First-principles data

| crystal | symmetry | case | method | remark | result | expt. |
|---|---|---|---|---|---|---|
| kyawthuite (bismuth antimonate) | - | - | HSEsol | - | ω_max(Γ) with LO-TO splitting 813 cm⁻¹ | - |
| monoclinic Na2CdGe2S6 | Cc, no. 9 | - | OFR2 | - | cell volume per atom 24 Å^3/atom | volume 23.93 Å³/atom (293 K, diffraction) |
| triclinic Rb3PdNb4(PO4)8 | P1, no. 1 | - | HSE06 hybrid DFT | - | cell volume per atom 16 Å^3/atom | - |
| Sc2AgSn | Fm-3m | - | r2SCAN meta-GGA | - | interband contribution to ε2 at 3 eV 12; interband contribution to ε2 at 5 eV 7.9 | - |
| monoclinic C15H17BrN2O4 | P21, no. 4 | - | r2SCAN+rVV10 | - | electron effective mass along a 2.7 m_0 | - |
| Ag5Sn | R32 | Mg substituting for Ag (next to 10 Ag and 2 Sn), 1 in 20 | r2SCAN meta-GGA | - | unit-cell parameter a 5.122 Å; length of lattice vector c 14.48 Å; doped-site bond distance d_avg, averaged over the 12 nearest neighbours 2.960 Å; relative change in volume per atom 0.423 % | - |
| AgInZrS4 | Imma | - | r2SCAN shifted to the HSE06 gap | - | computed energy difference ΔE (absorption onset minus band gap) 0.16 eV; absorption threshold for vertical transitions at α = 10 μm⁻¹ 2.33 eV; linear absorption coefficient (direct transitions, 589 nm) 5.4 per μm; theoretical maximum power conversion efficiency of a 0.5 μm thick solar cell from direct absorption 26.8 % | - |
| tetragonal BaRu2H6 | P41212, no. 92 | - | r2SCAN meta-GGA | - | cell volume per atom 10 Å^3/atom | - |
| RaNiCm2O5 | Immm | - | r2SCAN+U shifted to the HSE06 gap | - | static refractive index n(0) 2.14; electronic dielectric constant 4.56; n(589 nm) 2.19; long-wavelength birefringence 0.038; double refraction for 589 nm light 0.041; Abbe number (νd) 30 | - |
| triclinic C12H14Cu3N16O6 | P-1, no. 2 | - | HSE06 hybrid DFT | - | computed Eg^dir 3.07 eV | - |
| orthorhombic ZnGa2GeN4 | Pmn21, no. 31 | - | HSE06 hybrid DFT | - | computed Eg 3.2 eV | ZnGa2GeN4 (alloy, P63mc): band gap 3.02 eV |
| trigonal SrMg2P2 | P-3m1, no. 164 | - | r2SCAN+rVV10 | - | cell volume per atom 23 Å^3/atom | - |
| PdInAgCu | P4mm | on the lattice of PdAuAgCu | DFT (PBEsol) | - | ρλ product along [001] 10.14 10⁻¹⁶ Ω m² | - |
| C2H5CdN3O5S | P-1 | - | r2SCAN+rVV10 | - | nearest-neighbour O–H distance 0.98 Å; nearest-neighbour N–H distance 1.05 Å; nearest-neighbour C–H distance 1.08 Å; nearest-neighbour C–N distance 1.32 Å; nearest-neighbour O–S distance 1.47 Å; nearest-neighbour Cd–N distance 2.27 Å | - |
| melt-quenched amorphous Hf0.85Si0.15O0.8N0.8 | - | - | r2SCAN+rVV10 | a learned potential made the glass | density 9.20 g/cm3 | - |
| D019 NbCo3 | - | - | r2SCAN meta-GGA | - | Co–Co nearest-neighbor distance 2.46 Å; nearest-neighbour Nb–Co distance 2.57 Å | - |
| rhombohedral NaHfAsSe | R3m, no. 160 | - | r2SCAN meta-GGA | - | energy above the convex hull 33 meV per atom; cohesive energy 4.44 eV atom⁻¹; density 6.35 g/cm3; DFT+SOC formation energy -1.226 eV atom⁻¹ | - |
| CuNbO3 | P21/c | (100) surface, ending in O over CuNbO | r2SCAN meta-GGA | - | directionally averaged tensile surface stress -0.2 N/m | - |
| IrPtSn2 | Pmma | - | r2SCAN meta-GGA | - | elastic constant C44 29.9 GPa; elastic constant C55 81.3 GPa; elastic constant C66 86.1 GPa | - |
| orthorhombic Ni5PdPt6 | Cmmm, no. 65 | - | r2SCAN meta-GGA | - | N(EF) 0.89 per eV per atom | - |
| tetragonal VFe2Pt3 | P4/mmm, no. 123 | - | r2SCAN meta-GGA | - | D(EF) with spin-orbit interaction 0.50 per eV per atom; E_coh (SOC) 5.31 eV atom⁻¹ | - |
| trigonal Hf2TaW2N5 | P3m1, no. 156 | - | DFT (PBEsol) | - | mean density of states in a window of roughly ±0.2 eV centred on EF 0.291 states/eV per atom; VRH shear modulus G 195.7 GPa; Hill-averaged Young's modulus 489.3 GPa; C11 592.4 GPa; C12 192.8 GPa; C13 163.9 GPa | - |
| rhombohedral TlZn2PuCl8 | R-3, no. 148 | - | r2SCAN+U | - | size of the spin moment per plutonium atom with spin-orbit interaction included 4.57 μB; total spin magnetic moment with spin-orbit coupling 4.86 μB per formula unit | - |
| monoclinic MgVP4O12 | C2/c, no. 15 | (11-1) surface | r2SCAN+U | - | E_surf 0.9 J/m² | - |
| KPt2Sn | Pmmn | - | r2SCAN meta-GGA | - | formation enthalpy -0.4 eV atom⁻¹ | - |
| hexagonal V4InC3 | P63/mmc, no. 194 | - | r2SCAN meta-GGA | - | lightness in the CIE L*a*b* color space 77; a* 5; CIELAB b* 0.00; C* (CIELAB color) 5 | - |
| Y on GaSb(110) | - | - | r2SCAN meta-GGA | - | interface energy per unit area -2.79 J/m² | - |
| tetragonal Na4InBr5 | I4/m, no. 87 | (001) surface, 12.2 Å film | r2SCAN meta-GGA | - | computed lowest direct bandgap 3.755 eV | - |
| monoclinic MnInIBr2 | P21/m, no. 11 | - | r2SCAN+U+rVV10 | - | cell volume per atom 35 Å^3/atom | - |
| monoclinic K2Li2SrF7 | C2/m, no. 12 | - | r2SCAN meta-GGA | - | average net Bader charge per K atom 0.89 e; average net Bader charge per Li atom 0.91 e; average net Bader charge per Sr atom 1.73 e; average net Bader charge per F atom -0.76 e | - |
| trigonal Mg2MnBr6 | P-31m, no. 162 | - | r2SCAN+U+rVV10 | - | bulk/shear modulus ratio 1.77; compressional wave velocity 3.06 km s⁻¹; transverse acoustic velocity 1.73 km s⁻¹; mean sound velocity vm 1.93 km s⁻¹; T_Debye 192 K; minimum lattice thermal conductivity κ_min 0.41 W/m·K | - |
| orthorhombic Ba2La2O5 | Pnma, no. 62 | (121) surface | r2SCAN meta-GGA | - | E_surf 0.8 J/m² | - |